compound, space group, case, method, remark, result, lab value
magnesium titanium oxide MgTiO3, "R3m, rhombohedral", -, rigid-ion Morse (force field), -, lowest optical phonon at the zone centre (negative if imaginary) 95.58 cm⁻¹, -
InScN2, R3m, -, PET-OMat-S (machine-learned potential), -, lowest optical phonon at the zone centre (negative if imaginary) 105.9 cm⁻¹; mean lattice thermal conductivity at 300 K 62.19 W/(m K); lattice thermal conductivity across the c axis at 300 K 72.63 W/(m K); lattice thermal conductivity along the c axis at 300 K 41.30 W/(m K); mean lattice thermal conductivity at 300 K with a single isotope of each element 62.51 W/(m K), -
AlB2-type YB2, "P6/mmm, hexagonal", +0.75% isotropic strain within the (10-10) plane, PET-MAD-S 1.6 (machine-learned potential), -, lowest optical phonon at the zone centre (negative if imaginary) 315.6 cm⁻¹, -
2H-CuInO2, P63/mmc, -, PBEsol, -, lowest optical phonon at the zone centre (negative if imaginary) 36.92 cm⁻¹; mean lattice thermal conductivity at 300 K 25.71 W/(m K); lattice thermal conductivity across the c axis at 300 K 21.81 W/(m K); lattice thermal conductivity along the c axis at 300 K 33.49 W/(m K); mean lattice thermal conductivity at 300 K with a single isotope of each element 26.23 W/(m K), -
B2PSb, "R3m, rhombohedral", -, PBEsol, -, lowest optical phonon at the zone centre (negative if imaginary) 146.9 cm⁻¹, -
K2Hg3Ge2Se8, "C2, monoclinic", -, PET-OMat-S (machine-learned potential), -, lowest optical phonon at the zone centre (negative if imaginary) 18.45 cm⁻¹, -
HfNbCN, "P3m1, trigonal", -, PET-MAD-S 1.6 (machine-learned potential), -, lowest optical phonon at the zone centre (negative if imaginary) 156.5 cm⁻¹, -
TiTa2Ru3 intermetallic, "P4/mmm, tetragonal", -, PET-OMAD-S (machine-learned potential), -, lowest optical phonon at the zone centre (negative if imaginary) 79.26 cm⁻¹, -
CaCSe3, "R-3c, rhombohedral", -, MACE-MPA-0 (machine-learned potential), doubtful: it relaxed to a cell whose proportions differ from the given one's by over 8%, lowest optical phonon at the zone centre (negative if imaginary) -60.95 cm⁻¹, -
GeSiC2, "P3m1, trigonal", +1% isotropic strain within the (0001) plane, PBEsol, -, lowest optical phonon at the zone centre (negative if imaginary) 132.5 cm⁻¹; mean electronic relative permittivity 7.641, -
rutile-type OsO2, -, P = 2.5 GPa, PBE, -, lowest optical phonon at the zone centre (negative if imaginary) 152.2 cm⁻¹, -
silver lead phosphide Ag3PbP7, "P21/m, monoclinic", -, PET-OMat-S (machine-learned potential), -, lowest optical phonon at the zone centre (negative if imaginary) 35.33 cm⁻¹, -
Zr4Al2CN, "P-3m1, trigonal", -, PBEsol, -, lowest optical phonon at the zone centre (negative if imaginary) 72.51 cm⁻¹; resistivity from phonons at 300 K (in the basal plane) 30.15 μΩ cm; resistivity from phonons at 300 K (along c) 49.74 μΩ cm; electron-phonon coupling constant λ 0.408; electrons' mean free path at 300 K 7.059 nm, -
zirconium hafnium nitride ZrHfN2, "P-6m2, hexagonal", -, r2SCAN, -, lowest optical phonon at the zone centre (negative if imaginary) 151.0 cm⁻¹; resistivity from phonons at 300 K (in the basal plane) 37.78 μΩ cm; resistivity from phonons at 300 K (along c) 10.20 μΩ cm; electron-phonon coupling constant λ 0.423; electrons' mean free path at 300 K 7.813 nm, -
CdSiNSb, P3m1, -0.75% uniaxial strain along [1-100], MACE-MPA-0 (machine-learned potential), -, lowest optical phonon at the zone centre (negative if imaginary) 66.15 cm⁻¹, -
VNbCS, "R3m, rhombohedral", -, r2SCAN, -, lowest optical phonon at the zone centre (negative if imaginary) 199.9 cm⁻¹, -
strontium platinum arsenide SrPtAs, "P63/mmc, hexagonal", -3.6% uniaxial strain parallel to [1-100], PET-OMat-S (machine-learned potential), -, lowest optical phonon at the zone centre (negative if imaginary) 34.40 cm⁻¹, -
AgSn intermetallic, "P-3m1, trigonal", -, PET-OMAD-S (machine-learned potential), -, lowest optical phonon at the zone centre (negative if imaginary) 16.92 cm⁻¹, -
TiHfCO, P4/mmm, -, r2SCAN, -, lowest optical phonon at the zone centre (negative if imaginary) 186.3 cm⁻¹; resistivity from phonons at 300 K (in the basal plane) 21.23 μΩ cm; resistivity from phonons at 300 K (along c) 30.18 μΩ cm; electron-phonon coupling constant λ 0.791; electrons' mean free path at 300 K 3.831 nm, -
NiAs-type PdTe, -, P = 2 GPa, PBEsol, -, lowest optical phonon at the zone centre (negative if imaginary) 82.11 cm⁻¹; resistivity from phonons at 300 K (in the basal plane) 24.41 μΩ cm; resistivity from phonons at 300 K (along c) 16.08 μΩ cm; electrons' mean free path at 300 K 5.774 nm, "PdTe (NiAs-type hexagonal, P63/mmc) at ambient pressure: resistivity = 61.7 μΩ cm (single crystal, 300 K, four-probe resistivity)"
tetragonal BaO2, I4/mmm, at 10 GPa, PBEsol, -, lowest optical phonon at the zone centre (negative if imaginary) 217.2 cm⁻¹; mean lattice thermal conductivity at 300 K 11.13 W/(m K); lattice thermal conductivity across the c axis at 300 K 11.37 W/(m K); lattice thermal conductivity along the c axis at 300 K 10.66 W/(m K); mean lattice thermal conductivity at 300 K with a single isotope of each element 11.20 W/(m K), -
fluorite-type SrF2, -, -, PET-OMat-S (machine-learned potential), -, lowest optical phonon at the zone centre (negative if imaginary) 199.3 cm⁻¹; mean lattice thermal conductivity at 300 K 6.285 W/(m K); mean lattice thermal conductivity at 300 K with a single isotope of each element 6.293 W/(m K), "thermal conductivity = 8.3 W/(m K) (cubic, single crystal, 300 K)"
zinc-blende CdSe, "F-43m, cubic", +1.6% isotropic strain within the (111) plane, PBEsol, -, lowest optical phonon at the zone centre (negative if imaginary) 162.2 cm⁻¹; mean lattice thermal conductivity at 300 K 8.970 W/(m K); lattice thermal conductivity across the c axis at 300 K 9.143 W/(m K); lattice thermal conductivity along the c axis at 300 K 8.624 W/(m K); mean lattice thermal conductivity at 300 K with a single isotope of each element 9.253 W/(m K), "CdSe (hexagonal, P63mc): thermal conductivity = 6.9 W/(m K) (single crystal, along c, undoped); unstrained CdSe (P63mc): thermal conductivity = 0.063 W/(cm K) (300 K); unstrained CdSe (hexagonal, point group 6mm, P63mc): thermal conductivity = 6.2 W/(m K) (single crystal, in the basal plane, 293 K)"
Ag3In intermetallic, "Pmm2, orthorhombic", -, LDA, -, lowest optical phonon at the zone centre (negative if imaginary) 62.72 cm⁻¹, -